First-principles data

At the r²SCAN+rVV10 level, BeCdSn₂As₄ (space group No. 82) shows a constant-volume heat capacity (Cv, 50 K) of 63.2 J/(mol K), a constant-volume heat capacity (Cv, 100 K) of 120.0 J/(mol K), a constant-volume heat capacity (Cv, 200 K) of 167.2 J/(mol K), a constant-volume heat capacity (Cv, 298 K) of 182.4 J/(mol K), a constant-volume heat capacity (Cv, 600 K) of 195.2 J/(mol K) and a constant-volume heat capacity (Cv, 1000 K) of 197.6 J/(mol K).

At the PBEsol+DMFT level, a (11-20)-oriented ordered Ta₁.₅Nb₀.₅CN surface (space group No. 187) (4.5 Å thick film) shows a coefficient of the T-linear term in the electronic heat capacity of 7.140 mJ/(mol K²).

At the r²SCAN+rVV10 level, vacancy-ordered double perovskite cesium hexabromoplatinate (Cs2PtBr6) shows a constant-volume heat capacity (Cv, 50 K) of 122.4 J/(mol K), a constant-volume heat capacity (Cv, 100 K) of 180.9 J/(mol K), a constant-volume heat capacity (Cv, 200 K) of 211.5 J/(mol K), a constant-volume heat capacity (Cv, 298 K) of 217.8 J/(mol K), a constant-volume heat capacity (Cv, 600 K) of 223.2 J/(mol K) and a constant-volume heat capacity (Cv, 1000 K) of 224.1 J/(mol K).

In the lab, NbN (phase not stated) shows a standard entropy of 8.25 cal/(mol K) (298 K). At the DFT-PBEsol level, WC-type niobium mononitride (NbN) (space group No. 187) shows an absolute entropy at 298.15 K of 28.02 J/(mol K).

At the r²SCAN+rVV10 level, NbS4 (space group C2/c) shows a constant-volume heat capacity (Cv, 50 K) of 22.0 J/(mol K), a constant-volume heat capacity (Cv, 100 K) of 53.0 J/(mol K), a constant-volume heat capacity (Cv, 200 K) of 91.0 J/(mol K), a constant-volume heat capacity (Cv, 298 K) of 106.5 J/(mol K), a constant-volume heat capacity (Cv, 600 K) of 119.5 J/(mol K) and a constant-volume heat capacity (Cv, 1000 K) of 123.0 J/(mol K).

According to r²SCAN+rVV10, HfTeS (space group No. 39) has an energy above the convex hull of 28 meV atom⁻¹, a cohesive energy of the solid of 5.45 eV per atom, a DOS(E_F) of 0.03 per eV per atom, an unrenormalised electronic heat capacity coefficient of 0.21 mJ/(mol K²), a density ρ of 6.89 g/cm3 and a formation enthalpy with spin-orbit coupling of -1.362 eV per atom.

According to DFT-r2SCAN, Sc₃MnSi₃ (space group No. 12) has an energy above the convex hull of 10 meV atom⁻¹, a cohesive energy of the solid of 4.97 eV per atom, a DOS(E_F) of 0.56 per eV per atom, an unrenormalised electronic heat capacity coefficient of 9.24 mJ/(mol K²) and a density ρ of 3.73 g/cm3.

According to DFT-r2SCAN, LaRh₂Sn₂ (space group No. 139) has an energy above the convex hull of 60 meV atom⁻¹, a cohesive energy of the solid of 5.02 eV per atom, a DOS(E_F) of 0.61 per eV per atom, an unrenormalised electronic heat capacity coefficient of 7.20 mJ/(mol K²), a density ρ of 8.73 g/cm3 and a formation enthalpy with spin-orbit coupling of -0.753 eV per atom.

According to DFT-r2SCAN, MgPd₄Pt₄ (space group No. 139) has an energy above the convex hull of 25 meV atom⁻¹, a cohesive energy of the solid of 4.81 eV per atom, a DOS(E_F) of 1.06 per eV per atom, an unrenormalised electronic heat capacity coefficient of 22.50 mJ/(mol K²), a density ρ of 15.05 g/cm3 and a formation enthalpy with spin-orbit coupling of -0.270 eV per atom.

According to DFT-r2SCAN, MgTiNi (space group No. 129) has an energy above the convex hull of 42 meV atom⁻¹, a cohesive energy of the solid of 3.91 eV per atom, a DOS(E_F) of 0.86 per eV per atom, an unrenormalised electronic heat capacity coefficient of 6.09 mJ/(mol K²) and a density ρ of 4.62 g/cm3.

According to DFT-r2SCAN, Ca₃Ni₄In₂ (space group No. 12) has an energy above the convex hull of 72 meV atom⁻¹, a cohesive energy of the solid of 3.54 eV per atom, a DOS(E_F) of 0.68 per eV per atom, an unrenormalised electronic heat capacity coefficient of 14.40 mJ/(mol K²) and a density ρ of 5.30 g/cm3.

According to PBEsol+DMFT, a (010)-oriented RuNi₅ surface (space group No. 59) (11.2 Å thick film) has a coefficient of the T-linear term in the electronic heat capacity of 51.912 mJ/(mol K²).

According to DFT-r2SCAN, RuRh5 (space group P4/mmm) has an energy above the convex hull of 10 meV atom⁻¹, a cohesive energy of the solid of 5.58 eV per atom, a DOS(E_F) of 1.14 per eV per atom, an unrenormalised electronic heat capacity coefficient of 16.14 mJ/(mol K²) and a density ρ of 12.45 g/cm3.

At the DFT-r2SCAN level, RuIr₅B₄ (space group No. 12) shows an energy above the convex hull of 0.0 meV atom⁻¹, a cohesive energy of the solid of 6.94 eV per atom, a DOS(E_F) of 0.29 per eV per atom, an unrenormalised electronic heat capacity coefficient of 6.9 mJ/(mol K²), a density ρ of 15.83 g/cm3 and a formation enthalpy with spin-orbit coupling of -0.252 eV per atom.

Experiment gives MgSO4 (Cmcm) a linear thermal expansion coefficient of 12.5 10⁻⁶/K (300 K, neutron powder diffraction). Experiment gives MgSO4 (orthorhombic) a standard entropy of 91.6 J/(mol K) (298 K). Experiment gives MgSO4 (phase not stated) a heat capacity of 96.5 J/(mol K) (298 K). At the PET-OMAD-S (machine-learned potential) level, MgSO₄ (magnesium sulphate) (space group No. 31) shows a min. optical phonon freq. at Γ (imag. as negative) of 158.6 cm^-1, an average linear thermal expansion coefficient at 300 K of 11.81 ppm/°C, a Grüneisen parameter at 300 K of 1.085, a C_p at 300 K of 98.34 J/(mol K) and an absolute entropy at 298.15 K of 92.52 J/(mol K).

According to DFT-r2SCAN, Pd14AuSb (space group Amm2) has an energy above the convex hull of 47 meV atom⁻¹, a cohesive energy of the solid of 4.05 eV per atom, a DOS(E_F) of 1.18 per eV per atom, an unrenormalised electronic heat capacity coefficient of 44.5 mJ/(mol K²), a density ρ of 12.16 g/cm3 and a formation enthalpy with spin-orbit coupling of -0.090 eV per atom.

According to r²SCAN+rVV10, LiCr₂TiSe₆ (space group No. 164) has an energy above the convex hull of 22 meV atom⁻¹, a cohesive energy of the solid of 4.05 eV per atom, a DOS(E_F) of 0.30 per eV per atom, an unrenormalised electronic heat capacity coefficient of 7.0 mJ/(mol K²) and a density ρ of 5.26 g/cm3.

According to DFT-r2SCAN, Ba₂AlNbO₆ (barium aluminum niobate) (space group No. 225) has a constant-volume heat capacity (Cv, 50 K) of 26 J/(mol K), a constant-volume heat capacity (Cv, 100 K) of 78 J/(mol K), a constant-volume heat capacity (Cv, 200 K) of 158 J/(mol K), a constant-volume heat capacity (Cv, 298 K) of 197 J/(mol K), a constant-volume heat capacity (Cv, 600 K) of 234 J/(mol K) and a constant-volume heat capacity (Cv, 1000 K) of 244 J/(mol K).

At the PET-MAD, anharmonic (SCPH), on a structure that the potential relaxed and DFT didn't level, CuHg2AsI2 (space group I-42d) (temperature: 600) shows a vibrational contribution to the free energy at 600 K by SCPH with a machine-learned force field (MLFF) of -273.6 meV atom⁻¹, a MLP-based SCPH phonon entropy S_ph at 600 K of 413.4 J/(mol K) and a lattice anharmonicity σ at 600 K (SCPH with a machine-learned force field, zero-point effects omitted) of 0.48.

According to r²SCAN+rVV10, LuFeBr (space group No. 164) has an energy above the convex hull of 42 meV atom⁻¹, a cohesive energy of the solid of 4.57 eV per atom, a DOS(E_F) of 0.37 per eV per atom, an unrenormalised electronic heat capacity coefficient of 2.58 mJ/(mol K²) and a density ρ of 7.68 g/cm3.

According to DFT-r2SCAN, V2RhC (space group R3m) has an energy above the convex hull of 28 meV atom⁻¹, a cohesive energy of the solid of 6.13 eV per atom, a DOS(E_F) of 0.66 per eV per atom, an unrenormalised electronic heat capacity coefficient of 6.20 mJ/(mol K²) and a density ρ of 7.92 g/cm3.

According to DFT-r2SCAN, NiPt₆Au (space group No. 123) has an energy above the convex hull of 35 meV atom⁻¹, a cohesive energy of the solid of 5.29 eV per atom, a DOS(E_F) of 0.94 per eV per atom, an unrenormalised electronic heat capacity coefficient of 17.68 mJ/(mol K²), a density ρ of 19.67 g/cm3 and a formation enthalpy with spin-orbit coupling of -0.014 eV per atom.

Measurements on CoSi (P213) find a heat capacity of 43.6 J/(mol K) (298 K). According to DFT-r2SCAN, CsCl-type cobalt monosilicide (CoSi) has a constant-volume heat capacity (Cv, 50 K) of 4.0 J/(mol K), a constant-volume heat capacity (Cv, 100 K) of 18.8 J/(mol K), a constant-volume heat capacity (Cv, 200 K) of 37.0 J/(mol K), a constant-volume heat capacity (Cv, 298 K) of 43.4 J/(mol K), a constant-volume heat capacity (Cv, 600 K) of 48.2 J/(mol K) and a constant-volume heat capacity (Cv, 1000 K) of 49.2 J/(mol K).

In the lab, AlB2 (P6/mmm) shows a heat capacity of 43.64 J/(mol K) (AlB2 type). According to DFT-r2SCAN, AlB2 (space group P6/mmm) has a constant-volume heat capacity (Cv, 50 K) of 1.8 J/(mol K), a constant-volume heat capacity (Cv, 100 K) of 12.0 J/(mol K), a constant-volume heat capacity (Cv, 200 K) of 33.3 J/(mol K), a constant-volume heat capacity (Cv, 298 K) of 47.1 J/(mol K), a constant-volume heat capacity (Cv, 600 K) of 64.8 J/(mol K) and a constant-volume heat capacity (Cv, 1000 K) of 70.8 J/(mol K).

At the DFT-r2SCAN level, CaIrAl₄Si₂ (space group No. 123) shows an energy above the convex hull of 0.0 meV atom⁻¹, a cohesive energy of the solid of 4.71 eV per atom, a DOS(E_F) of 0.18 per eV per atom, an unrenormalised electronic heat capacity coefficient of 3.36 mJ/(mol K²), a density ρ of 4.59 g/cm3 and a formation enthalpy with spin-orbit coupling of -0.594 eV per atom.

According to r²SCAN+rVV10, harmonic, at constant volume, Bi2MnTe4 (space group R-3m) has a harmonic heat capacity C_V at 298 K (r2SCAN) of 171.5 J/(mol K).

At the DFT-r2SCAN level, Bi₂InO₆ (space group No. 150) shows an energy above the convex hull of 70 meV atom⁻¹, a cohesive energy of the solid of 3.85 eV per atom, a DOS(E_F) of 0.20 per eV per atom, an unrenormalised electronic heat capacity coefficient of 4.14 mJ/(mol K²), a density ρ of 8.44 g/cm3 and a formation enthalpy with spin-orbit coupling of -1.074 eV per atom.

At the r²SCAN, harmonic, at constant volume level, La₇Y₂₄GaO₄₈ (space group No. 148) (element: Ga) shows a harmonic heat capacity C_V at 298 K (r2SCAN) of 1640 J/(mol K).

At the DFT-r2SCAN level, CaNiCuAl (space group No. 160) shows an energy above the convex hull of 70 meV atom⁻¹, a cohesive energy of the solid of 3.88 eV per atom, a DOS(E_F) of 0.52 per eV per atom, an unrenormalised electronic heat capacity coefficient of 4.88 mJ/(mol K²) and a density ρ of 4.22 g/cm3.

At the DFT-r2SCAN level, Tb6Mn23 (space group Fm-3m) shows an energy above the convex hull of 0.0 meV atom⁻¹, a DOS(E_F) of 0.44 per eV per atom, an unrenormalised electronic heat capacity coefficient of 30.5 mJ/(mol K²), a density ρ of 7.09 g/cm3 and a total magnetic moment without the 4f contribution of 34.90 μB per formula unit.

According to DFT-r2SCAN, Mo₃Fe₈Ir (space group No. 156) has an energy above the convex hull of 164 meV atom⁻¹, a cohesive energy of the solid of 5.01 eV per atom, a DOS(E_F) of 0.92 per eV per atom, an unrenormalised electronic heat capacity coefficient of 25.9 mJ/(mol K²), a density ρ of 10.01 g/cm3 and a formation enthalpy with spin-orbit coupling of 0.098 eV per atom.

At the PBEsol+DMFT level, Mn₆ZnGe (space group No. 187) shows a coefficient of the T-linear term in the electronic heat capacity of 147.04 mJ/(mol K²).